formula & space group & system & method & remark & result & experiment \\
\hline
Al$_{2}$AuAgO$_{4}$ & P2/m & - & r2SCAN meta-GGA & - & B$_{0}$ 183 GPa & - \\
In$_{3}$RhSc$_{3}$Ge$_{2}$ & P-62m & - & r2SCAN meta-GGA & - & Bader volume averaged over Sc sites 12.5 Å3; Bader volume averaged over Rh sites 22.7 Å3; Bader volume averaged over In sites 21.1 Å3; Bader volume averaged over Ge sites 27.2 Å3 & - \\
MgAcON & Pca2$_{1}$ & - & HSE06 hybrid DFT & - & computed electronic band gap 2.13 eV & - \\
RhSbS & Pca21 & - & r2SCAN meta-GGA & - & hole effective mass along [010] 0.43 mₑ; effective mass of holes in the a direction 0.59 mₑ; effective mass of holes in the c direction 0.79 mₑ & - \\
C20H20MnN6O10 & P-1 & - & r2SCAN+rVV10 & - & occupation n_2p per N atom 3.0; occupied N 2p band centre relative to the VBM -7.25 eV; occupation n_1s per H atom 0.6; occupied H 1s band centre relative to the VBM -7.99 eV & - \\
Co$_{2}$Ca$_{2}$As$_{2}$N & C2/m & - & r2SCAN meta-GGA & - & C46 4.1 GPa & - \\
AlGaCa$_{2}$O$_{5}$ & Ima2 & - & r2SCAN meta-GGA & - & E$_{f}$ -2.98 eV atom⁻¹ & - \\
LuS(100)/bcc W(110) & - & - & r2SCAN+rVV10 & - & work of separation 2.39 J/m²; shortest interatomic distance across the interface 2.68 Å; work function difference (LuS minus W) -2.53 eV & - \\
FeZrBa$_{2}$O$_{6}$ & Fm-3m & - & DFT (PBEsol) & doubtful & E$_{f}$ -2.69 eV atom⁻¹ & - \\
Ca$_{2}$SF$_{2}$ & P-3m1 & +4.5% [0001]/[1-100] shear strain & r2SCAN+D4 & - & lowest zone-centre optic mode frequency (negative when imaginary) 151.4 1/cm; ⟨ε$_{∞}$⟩ 3.183; n$_{∞}$ (orientational average) 1.784 & - \\
ordered Ba$_{0.8}$Ca$_{0.2}$Zn & P4/mmm & - & r2SCAN meta-GGA & - & shortest Zn–Zn distance 2.84 Å; minimum calcium–zinc bond distance d$_{min}$ 3.17 Å; minimum barium–zinc bond distance d$_{min}$ 3.51 Å & - \\
Ga$_{2}$TeS$_{4}$ & I4/m & interstitial hydrogen & r2SCAN+rVV10 with HSE06 band edges & further charges may be stable & (+1/−1) thermodynamic transition level above the valence band edge 1.55 eV; (+1/−1) thermodynamic transition level below the conduction band edge 1.04 eV & - \\
Li2Sb & P-62c & electrons & r2SCAN + spin-orbit coupling & The undoped crystal's own electrons and holes change the coefficient by 10 μV/K or more up to 10²¹ per cm³ at 300 K, up to 10²⁰ at 600 K and up to 10²⁰ at 900 K, and the second set's often at heavier doping and lower temperature too. Those values, of which some even have their sign reversed, hang on the overlap, and on giving electrons and holes the same relaxation time. r2SCAN can close a real gap. HSE06 gives these bands no gap & thermoelectric power at 900 K and a carrier density of 1e+18 cm⁻³ -11 μV K⁻¹; thermoelectric power at 900 K and a carrier density of 1e+19 cm⁻³ -12 μV K⁻¹; thermoelectric power at 900 K and a carrier density of 1e+20 cm⁻³ -13 μV K⁻¹; thermoelectric power at 900 K and a carrier density of 1e+21 cm⁻³ -38 μV K⁻¹ & - \\
RhLaSbO & P4/nmm & antimony-121 Mössbauer spectra & r2SCAN meta-GGA & - & δ$_{IS}$ (Sb, rel. to InSb) 1.13 mm/s; antimony nuclear quadrupole coupling e²Qq 2.88 mm/s; zz component of the Sb electric-field-gradient tensor in its principal axis system -6.56 ×10²¹ V/m²; asymmetry parameter of the electric field gradient at Sb 0.00 & - \\
ScNbSi2O8 & I-4m2 & - & r2SCAN meta-GGA & - & effective mass of conduction electrons within the a–b plane 2.1 mₑ; m$_{e}$* along c 4.9 mₑ & - \\
Ag & Im-3m & - & r2SCAN+D3(BJ) & - & volume per atom 17.0 Å3/atom & Ag (Fm-3m): volume 17.05 Å³/atom (293 K, diffraction) \\